{"formula": "tetragonal RhMgLaGe2", "sg": "I-4m2", "xc": "r2SCAN", "electron occupation of the 5d subshell per lanthanum atom": 2.2, "barycentre of the filled part of the La 5d band referenced to the Fermi energy [eV]": -2.26, "electron occupation of the 4f subshell per lanthanum atom": 0.2, "barycentre of the filled part of the La 4f band referenced to the Fermi energy [eV]": -1.67, "electron occupation of the 4d subshell per rhodium atom": 8.5, "barycentre of the filled part of the Rh 4d band referenced to the Fermi energy [eV]": -2.09}
{"formula": "monoclinic Cu2SmO4", "sg": "C2/c", "xc": "HSE06", "remark": "4f levels left out", "calculated E_gap [eV]": 1.9}
{"formula": "LaRuIn", "sg": "C2/m", "xc": "r2SCAN", "colour parameter L*": 74, "color coordinate a*": -1, "b*": 3, "C*ab": 4}
{"formula": "monoclinic HgCd4SeTe4", "sg": "Cm", "case": "(010) surface plane, thickness t = 4.5 Å", "xc": "TM", "remark": "doubtful: it includes the strain energy of another functional's geometry", "specific surface energy [J m⁻²]": 0.2}
{"formula": "hexagonal Sn4Mn6ZrGe2", "sg": "P6/mmm", "xc": "r2SCAN", "Vzz at the Zr nucleus [×10²¹ V/m²]": -1.81, "electric field gradient asymmetry η at the zirconium nucleus": 0.00, "Zr quadrupolar coupling constant CQ (absolute value) [MHz]": 7.70, "highest nuclear quadrupole resonance frequency of zirconium [MHz]": 2.31, "Vzz at the Mn nucleus [×10²¹ V/m²]": -4.28, "electric field gradient asymmetry η at the manganese nucleus": 0.76}
{"formula": "tetragonal InAu5La", "sg": "P4/nmm", "xc": "r2SCAN", "width of the hyperbolic frequency range [eV]": 0.00, "mean imaginary part of the interband dielectric function from 800 to 2500 nm": 36}
{"formula": "wurtzite GaN", "sg": "P63mc", "case": "C on Ga's site next to Sc on Ga's site", "xc": "HSE06", "(+/2+) CTL above the VBM [eV]": 0.42, "(+/2+) CTL below the CBM [eV]": 2.78, "(0/+) CTL above the VBM [eV]": 3.13, "(0/+) CTL below the CBM [eV]": 0.07}
{"formula": "tetragonal Cu6SrP2", "sg": "P4/mmm", "xc": "r2SCAN", "400–700 nm absorption cross section per volume of a sphere in water in the small-particle limit [μm²/μm³]": 22, "700–1350 nm absorption cross section per volume of a sphere in water in the small-particle limit [μm²/μm³]": 8.8}
{"formula": "triclinic C10H14O4Pd", "sg": "P-1", "xc": "CAM-B3LYP", "calculated E_gap [eV]": 6.9}
{"formula": "cubic yttrium sesquioxide", "sg": "Ia-3", "case": "pair made of Y-site Hf and an Y vacancy defect (Hf_{Y}–v_{Y})", "xc": "HSE06", "binding energy Eb for (Hf_{Y}–v_{Y})[2-] from Hf_{Y}[+] + v_{Y}[3-] (isolated defects minus complex) [eV]": 1.05}
{"formula": "pilsenite (Bi4Te3)", "sg": "R-3m", "case": "Mg substituting for Bi (3-fold site), 1 in 16", "xc": "r2SCAN", "a-axis length [Å]": 4.454, "unit-cell parameter c [Å]": 42.66, "doped-site bond distance d_avg, averaged over the 3 nearest neighbours [Å]": 3.071, "volumetric strain based on volume per atom [%]": -2.910}
{"formula": "gallium monophosphide", "xc": "r2SCAN", "bulk modulus B [GPa]": 88, "experiment": "bulk modulus 87.5 GPa (zinc blende, single crystal, single-crystal XRD in diamond anvil cell)"}